With r²SCAN+rVV10, we obtain for InAlS3 [Cmc2_1, No. 36] (at 600 K) a lattice thermal conductivity (kL) of 1.7 W/(m·K), a kL (no isotope scattering) of 1.7 W/(m·K), a κL at 100 nm grain size of 1.5 W/(m·K), a phonon thermal diffusivity of 0.90 mm²/s, an isochoric heat capacity Cv of 1.92 MJ/(m³ K) and a heat-capacity-weighted anharmonic linewidth-to-frequency ratio in percent of 6.9.

With r2SCAN meta-GGA, we obtain for MgNi3Si2 [P6_3/mmc, No. 194] a bulk modulus B0 of 136 GPa.

With r2SCAN meta-GGA, we obtain for Mg30CdZnO32 [P4/mmm, No. 123] a 1D u_rms(Mg) at 298 K of 0.064 Å, a 1D u_rms(Cd) at 298 K of 0.058 Å, a 1D u_rms(Zn) at 298 K of 0.068 Å and a 1D u_rms(O) at 298 K of 0.064 Å.

With PBEsol+U, we obtain for double perovskite Sr2InReO6 an optical dielectric constant of 6.65, an ε_ion of 15.2, a refr. index of 2.58, a birefringence Δn of 0.207, a reflectance R (hν < Eg) of 0.195 and an electronic contribution to the polarizability of 20.4 Å³ per formula unit.

With DFT (PBEsol), we obtain for ζ′-Au5Sn (at 10 GPa) a lowest zone-centre optic mode frequency (negative when imaginary) of 50.96 cm⁻¹.

With HSE06 hybrid DFT, we obtain for Y2NiZn [P4/mmm, No. 123] a N(E) within ~0.2 eV of EF of 0.454 states/eV per atom.

Calculations on Al6P2AsSb3 [P3m1, No. 156] (+3% biaxial strain in the (11-20) plane, other dimensions held) with DFT (PBEsol) yield a lowest zone-centre optic mode frequency (negative when imaginary) of 35.69 cm⁻¹.

With r²SCAN+rVV10 with HSE06 band edges, we obtain for a tetragonal BaTiO3(110)/orthorhombic Sc2Te3(001) heterostructure a valence band lineup (BaTiO3 measured from Sc2Te3) of -2.89 eV and a conduction band lineup (BaTiO3 measured from Sc2Te3) of 0.06 eV.

With r²SCAN with HSE06 band edges, we obtain for Al substituting for Si in SrSiN2 [P2_1/c, No. 14] (remark: further charges may be stable) a (0/-) level relative to the valence band maximum of 0.59 eV and a (0/-) level's depth below the conduction band minimum of 3.48 eV.

Calculations on GaVO4 (gallium vanadate) [Cmcm, No. 63] with DFT (PBEsol) yield a shear sound speed (polycrystalline) of 3.634 km s⁻¹ and a Debye temperature from elastic constants of 532.9 K.

With PET-OMAD-S+D3(BJ) (machine-learned potential), we obtain for Al4SbAs3 [P2_1, No. 4] a volume of 21.4 Å^3/atom.

Calculations on Ti3Nb3Bi2 [R32, No. 155] with r2SCAN meta-GGA yield a Fermi-level DOS including spin-orbit effects of 1.03 per eV per atom.

Calculations on MgSc2MoO6 [P1] with r²SCAN+U yield an elastic stiffness C11 of 311 GPa, an elastic stiffness C12 of 145 GPa, an elastic stiffness C13 of 109 GPa, an elastic stiffness C22 of 297 GPa, an elastic stiffness C23 of 117 GPa and an elastic stiffness C33 of 245 GPa.

With r²SCAN+U, we obtain for Eu2MgNpO6 [C2/m, No. 12] a Eu 5d PDOS at EF (states/eV/Eu atom) of 0.067, a Eu 4f PDOS at EF (states/eV/Eu atom) of 4.63, a Np 6d PDOS at EF (states/eV/Np atom) of 0.018, a Np 5f PDOS at EF (states/eV/Np atom) of 0.17 and an O 2p PDOS at EF (states/eV/O atom) of 0.053.

With HSE06 hybrid DFT, we obtain for CdZnSe2 [P-4m2, No. 115] a calculated band gap of 1.82 eV. In the lab, CdZnSe2 (alloy, F-43m) shows a band gap of 2.1 eV (experimental value quoted from Adachi's 2009 compilation).

With r²SCAN+D3(BJ), we obtain for BaB2GeO6 [R-3, No. 148] (+1.5% uniaxial strain along [0001]) a calculated direct band gap of 5.343 eV.